DFT results

AuAg6In2 [C2/m, monoclinic] / PET-OMat-S (machine-learned potential) / atomic volume: 18.9 Å³/atom
Co2NiIn3 [I4/mmm, tetragonal], I4/mmm order with 56% unlike pairs / DFT-PBEsol / atomic volume: 14.7 Å³/atom
Cu7Cd [Fm-3m], at 5 GPa / optB88-vdW / atomic volume: 12.6 Å³/atom
HfZr3S8 [C2/m, monoclinic] / PET-OMat-S+D3(BJ) (machine-learned potential) / atomic volume: 21.7 Å³/atom
Ca2HgSn [Fm-3m, cubic] / AM05 / atomic volume: 27.2 Å³/atom
Co8GeSi2 [Immm] / DFT-r2SCAN / atomic volume: 11.4 Å³/atom
Mg2CuScS4 [Amm2] / DFT-HSE06 / atomic volume: 22.1 Å³/atom
YScCu2Ga2 [P-3m1] / DFT-r2SCAN / atomic volume: 17.8 Å³/atom
BiAs3O9 [Cc, monoclinic] / DFT-r2SCAN / atomic volume: 16.4 Å³/atom
BaO2 [C2/m, monoclinic] / AM05 / atomic volume: 16.5 Å³/atom; vs expt.: BaO2 (I4/mmm): volume = 16.33 Å³/atom (diffraction)
Zr8C5 [P4_332, cubic] / DFT-r2SCAN / atomic volume: 16.2 Å³/atom
Fe2Pd5 [C2/c, monoclinic] / DFT-PBEsol / atomic volume: 13.9 Å³/atom
Sc2In2AlN5 [R-3m, rhombohedral], at 1.5 GPa / DFT-PBEsol / atomic volume: 11.1 Å³/atom
LaScSi3 [Cmcm] / r2SCAN+rVV10 / atomic volume: 20.1 Å³/atom
Ca2Zn(BO3)2 [C2/m, monoclinic] / DFT-r2SCAN / atomic volume: 10.4 Å³/atom
Cs2Ca2H2Cl3F [Cmcm] / DFT-HSE06 / atomic volume: 26.0 Å³/atom
chalcopyrite CuAlTe2, at 1 GPa / PET-OMAD-S (machine-learned potential) / atomic volume: 26.5 Å³/atom
La2Mn3FeSi4 [P-4m2, tetragonal] / DFT-r2SCAN / atomic volume: 17.9 Å³/atom
Zr4Co4AlGa [C2/m, monoclinic] / DFT-r2SCAN / atomic volume: 15.7 Å³/atom
C13H18N2O5 [P2_1, monoclinic] / r2SCAN+rVV10 / atomic volume: 8.4 Å³/atom
C5H10N3O4P [P-1, triclinic] / r2SCAN+rVV10 / atomic volume: 8.8 Å³/atom; vs expt.: volume = 9.44 Å³/atom (295 K, diffraction)
weberite-type Sm3TaO7 [C222_1, orthorhombic] / DFT-r2SCAN / atomic volume: 14.1 Å³/atom
YAg6Sn6 [Immm, orthorhombic] / DFT-r2SCAN / atomic volume: 22.1 Å³/atom
PbMgS2 [P3m1, trigonal] / DFT-r2SCAN / atomic volume: 28.2 Å³/atom